PBEsol predicts that Hf3Mn2GaN (Fd-3m) has an incompressibility of 172 GPa. r²SCAN predicts that hexagonal Er$_{6}$MnBi$_{2}$ (P$\bar{6}$2m, no. 189) has an incompressibility of 58 GPa. PBEsol gives cubic YSc$_{3}$S$_{4}$ (Pm$\bar{3}$m, no. 221) an incompressibility of 107 GPa. r²SCAN predicts that tetragonal Cu$_{9}$Co$_{8}$Se$_{16}$ (I$\bar{4}$2m, no. 121) has an incompressibility of 40 GPa. r²SCAN gives tetragonal Ti$_{4}$NbGe$_{3}$ (I4/mcm, no. 140) an incompressibility of 148 GPa. MACE-MPA-0 (machine-learned potential) gives tetragonal Ti$_{3}$CuAl$_{2}$ (P4/mmm, no. 123) an incompressibility of 125 GPa. PET-OMAD-S (machine-learned potential) predicts that tetragonal CsKGa$_{2}$S$_{4}$ (I422, no. 97) has an incompressibility of 28 GPa. r²SCAN gives cubic Li$_{2}$MgPb (Fm$\bar{3}$m, no. 225) an incompressibility of 33 GPa. r²SCAN gives orthorhombic Sc$_{2}$Ir$_{2}$Al (Immm, no. 71) an incompressibility of 154 GPa. HSE06 predicts that CaPb2S3 (P-3m1) has an incompressibility of 58 GPa. r2SCAN+rVV10 gives orthorhombic Sr$_{3}$Ir (Cmcm, no. 63) an incompressibility of 24 GPa. r2SCAN+rVV10 predicts that rhombohedral K$_{4}$NiAs$_{2}$ (R$\bar{3}$m, no. 166) has an incompressibility of 18 GPa. PET-OMat-S (machine-learned potential) predicts that orthorhombic LaYRu$_{2}$Ge$_{2}$Si$_{4}$ (Amm2, no. 38) has an incompressibility of 107 GPa. r2SCANh predicts that B2 LaAg has an incompressibility of 56 GPa. In experiments on it, the bulk modulus is 48.9 GPa (270 K, from measured elastic constants). LAK predicts that chromium germanium carbide MAX phase has an incompressibility of 137 GPa. Experimentally, it has a bulk modulus of 169 GPa (anvil cell compression). r²SCAN predicts that tetragonal Ca$_{2}$CuO$_{2}$Cl$_{2}$ (calcium copper oxychloride) (I4/mmm, no. 139) has an incompressibility of 57 GPa.